DFT results

At the hybrid DFT (HSE06) level, yttrium platinum antimonide (F-43m) shows a calculated band gap of 0.87 eV. Measurements on YPtSb (F-43m) find a band gap of 0.16 eV (high-temperature resistivity).

At the hybrid DFT (HSE06) level, Li3Y2P3 (R-3m) shows a calculated band gap of 0.25 eV.

According to DFT (PBE), RbScHf2O6 (Amm2) (under an applied pressure of 2.5 GPa) has a calculated minimum direct band gap of 3.648 eV.

According to DFT (PBEsol), a neutral N interstitial in WMo (Cmme) (under -1.6% of biaxial strain in the (001) plane ({110} on the underlying cubic axes), 36-atom cell) has a density of states within about 0.4 eV of the Fermi energy of 0.562 states/eV per atom.

According to DFT (PBE), hcp copper (remark: doubtful) has a wavenumber of the lowest-lying optical phonon at the Brillouin zone centre (negative if imaginary) of 104.4 cm-1.

At the DFT (PBE) level, MgNiAl2 (Cmcm) shows an atomic volume of 15.9 Å^3/atom.

At the DFT (PBE) level, 4H-zinc sulphide (initial space group P63mc) shows a calculated minimum direct band gap of 2.051 eV. In experiments on it, the band gap is 3.85 eV (4H).

According to DFT (r2SCAN), SrMgCd2 (Fm-3m) has an atomic volume of 26.5 Å^3/atom.

According to GLLB-SC, GeS (R3m) (+2% uniaxial strain along [0001], other dimensions held) has a calculated band gap of 0.56 eV. When unstrained GeS (orthorhombic, Pnma) is measured, the band gap is 1.65 eV (direct).

According to DFT (PBE), GeSiO4 (Cmmm) (on the lattice of SnSiO4) has an electron effective mass m* of 0.18 m_0.

At the DFT (PBE) level, trilead diarsenate (R-3m) shows a theoretical density of 7.58 g/cc, an energy above the convex hull of competing phases of 45 meV atom⁻¹ and a cohesive energy of 4.33 eV atom⁻¹. When Pb3(AsO4)2 (phase not stated) is measured, the density is 7.8 g/cm³ (given as specific gravity).

According to DFT (r2SCAN), C15 LaPt2 (Fd-3m) has a bulk resistivity at room temperature of 27.1 μΩ cm.

According to DFT (r2SCAN), YRu2Ge2 (I4/mmm) has an elastic shear modulus of 67 GPa and a Young's modulus E of 175 GPa.

At the DFT (r2SCAN) level, LiMoO3 (P21/c) shows an atomic volume of 10.5 Å^3/atom.

At the HSE06@PBE level, the (100) surface of Al3P2As (Pmn21) (7.9 Å film) shows a calculated minimum direct band gap of 2.348 eV.

According to hybrid DFT (HSE06), W4SeTe7 (Cm) (remark: doubtful: the step to a band edge, which was taken from another method's bands, may not hold here) has a calculated largest energy gap near the Fermi level of 1.275 eV and a calculated energy of the lowest unoccupied state relative to the highest occupied state of 1.275 eV.